First-principles data

According to r2SCAN+rVV10, RbZrS2F [P21/m] has a mass per unit volume of 3.54 g/cm^3, an energy above the convex hull of competing phases of -39 meV atom⁻¹ and a cohesion energy of 5.16 eV per atom.
According to r2SCAN+rVV10, orthorhombic Cs2Po [Pnma, #62] has an atomic volume of 51.0 Å³ per atom.
At the r2SCAN level, Sc2SnC [P63/mmc] shows an atomic volume of 18.2 Å³ per atom.
According to PBE, tetragonal Ta2VO3 [P4/mmm, #123] has an atomic volume of 11.9 Å³ per atom.
According to PBEsol, CsAu [Pm-3m] (-0.75% uniaxial strain along [111]) has a harmonic mean of the directional hole effective masses of 0.104 mₑ.
According to r2SCAN, tetragonal BaCu2Se2 [I4/mmm, #139] (-1% equibiaxial strain in (001)) has an E(ε) − E(0) of 1.546 meV atom⁻¹ and an average in-plane stress (tensile positive) of -1.065 GPa.
According to rSCAN, tetragonal Ta2ZrC3 [I4/mmm, #139] has an atomic volume of 11.7 Å³ per atom.
According to PET-OMAD-S (machine-learned potential), β-cristobalite-type GeO2 [I-42d, #122] has an average κ_L at 300 K of 13.93 W/m·K, a lattice thermal conductivity perpendicular to the c axis at 300 K of 15.23 W/m·K, a lattice thermal conductivity κ_L along c at 300 K of 11.32 W/m·K and a mean phonon thermal conductivity κ_ph at 300 K, excluding phonon-isotope scattering of 14.20 W/m·K. In the lab, GeO2 (P42/mnm) shows a thermal conductivity of 52.9 W/(m K) (film, 1100 nm, along c, 300 K, time-domain thermoreflectance).
At the PET-OMAD-S (machine-learned potential) level, hcp Sc shows a lowest ω_opt(Γ) (< 0 if imaginary) of 137.1 cm-1.
At the HSE06 level, cubic OsSi [P2_13, #198] (same cell size and shape as CoSi) (remark: doubtful: the step to a band edge, which was taken from another method's bands, may not hold here) shows a calculated direct band gap of 0.634 eV. Experiment gives unstrained OsSi (cubic FeSi type, P213) a band gap of 0.34 eV (300 K).
At the r2SCAN+U+rVV10 level, tetragonal CsCrBr3 [I4/mcm, #140] shows a formation enthalpy of -1.44 eV per atom.
At the r2SCAN level, trigonal Ba3Ir2H12 [P-3m1, #164] shows a mass per unit volume of 5.81 g/cm^3 and a cohesion energy of 3.52 eV per atom.
According to HSE06, orthorhombic SrZn2Sb2 [Pnma, #62] has a calculated E_g^dir of 0.64 eV. Experimentally, SrZn2Sb2 (P-3m1) has a band gap of 0.27 eV (polycrystal, thermal gap from the Seebeck maximum).
At the PBEsol level, rhombohedral GaScIn2N4 [R-3m, #166] shows a calculated direct band gap of 1.265 eV.
At the SevenNet-l3i5 (machine-learned potential) level, tetragonal FeIrCdPb [P4mm, #99] shows a lowest ω_opt(Γ) (< 0 if imaginary) of 74.55 cm-1.
According to r2SCAN, triclinic Li3Ge4Cl11 [P-1, #2] has a formation enthalpy of -1.25 eV per atom.